Calculated properties

thenardite (Na2SO4) in Fddd, (010) surface, 4.9 Å film / HSE03 / CBM depth below vacuum: 1.69 eV
Pt3PbB in P4mm, #99 / r2SCAN / mass density: 16.35 g cm⁻³ / formation energy with respect to competing phases: 101 meV atom⁻¹ / cohesive energy of the solid: 5.38 eV per atom / DOS at the Fermi level: 0.39 per eV per atom
NbVC in P3m1, #156 / r2SCAN / B0: 231 GPa
ordered Na0.2Li0.8F in C2/m, #12 / PBE / magnetic moment per atom: 0.00 μ_B/atom
NbVO5 in Cmcm, #63 / r²SCAN+rVV10 / smallest splitting between the lowest and next conduction bands near the conduction band minimum: 0.00 eV / minimum VB1–VB2 splitting over states near the VBM: 0.00 eV / electron effective mass averaged in the layer plane: 0.44 mₑ
Mo6Be2C7 in R3m / PBEsol, at 300 K with vibrations / PBEsol volume at room temperature including vibrational effects: 9.47 Å³/atom
yttrium niobate in I41/amd, #141 / r2SCAN / volume per atom: 14.6 Å³/atom [experiment: YNbO4 (C2/c): volume = 12.36 Å³/atom (diffraction)]
chalcopyrite silver aluminum telluride / HSE06@PBE / calculated energy gap: 2.01 eV [experiment: band gap = 2.35 eV (chalcopyrite)]